DyPo in R-3m, +2.4% biaxial strain in the (11-20) plane by DFT (PBEsol) => atomic volume 33.0 Å³ per atom; vs observed: unstrained DyPo (Fm-3m): volume 29.99 Å³/atom (diffraction)
PdWHf2 in P4/mmm, No. 123 by DFT (r2SCAN) => atomic volume 18.1 Å³ per atom
Ni2Si in P4/nmm, No. 129 by PET-OMat-S (machine-learned potential) => atomic volume 11.5 Å³ per atom; vs observed: Ni2Si (P63/mmc): volume 10.22 Å³/atom (diffraction)
Mg3ZnGe8 in R-3m by DFT (PBEsol) => atomic volume 20.3 Å³ per atom
Cu2MnV3P6O24 in P1, No. 1 by r²SCAN+U => atomic volume 11.9 Å³ per atom
PbSi3Ge4 in P3m1, No. 156 by PET-OMat-S (machine-learned potential) => atomic volume 24.4 Å³ per atom
BrF5 in Cmc21, at 4.5 GPa by MACE-MPA-0+D3(BJ) (machine-learned potential) (remark: doubtful: it relaxed to a cell whose proportions differ from the given one's by over 8%) => atomic volume 13.7 Å³ per atom
WTa9 in Cmmm, No. 65 by DFT (r2SCAN) => atomic volume 17.8 Å³ per atom
Sn3Br2I4 in P-3m1, No. 164, P = 6 GPa by rev-vdW-DF2 => atomic volume 31.4 Å³ per atom
SnCs2BrI3 in Immm, No. 71 by PET-OMat-S (machine-learned potential) => atomic volume 51.8 Å³ per atom
SnBi4Te7 in P-3m1, No. 164 by r²SCAN+rVV10 => atomic volume 34.4 Å³ per atom
YBaF5 in P4/mmm, No. 123 by BLYP => atomic volume 15.2 Å³ per atom
Sc4C3 in I-43d, No. 220 by DFT (PBEsol) => atomic volume 13.0 Å³ per atom
SnAgAu2 in Pmmn, No. 59 by DFT (r2SCAN) => atomic volume 19.0 Å³ per atom
ZrI5 in P-1, No. 2 by r²SCAN+rVV10 => atomic volume 43.0 Å³ per atom
V5MgO10 in P1, No. 1 by r²SCAN+U => atomic volume 10.9 Å³ per atom
Al2IrHf in Cmcm, No. 63 by DFT (r2SCAN) => atomic volume 16.8 Å³ per atom
HfBi2SrO6 in R3, No. 146 by DFT (r2SCAN) => atomic volume 15.7 Å³ per atom
Hf2CS MAX phase in P6_3/mmc, No. 194 by DFT-LDA => atomic volume 14.2 Å³ per atom
InAl3Mg2Se8 in R-3m, No. 166 by PET-OMAD-S (machine-learned potential) => atomic volume 22.9 Å³ per atom
AuPd3Ca2 in R-3m, No. 166 by DFT (r2SCAN) => atomic volume 19.4 Å³ per atom
Ti2Mn3Fe in P63/mmc by DFT (r2SCAN) => atomic volume 13.2 Å³ per atom
Y4Ba3O9 in R3, No. 146 by hybrid DFT (HSE06) => atomic volume 16.9 Å³ per atom
Ga5N3As2 in R3m, No. 160, biaxially strained by +2% in the (10-10) plane by SOGGA => atomic volume 15.7 Å³ per atom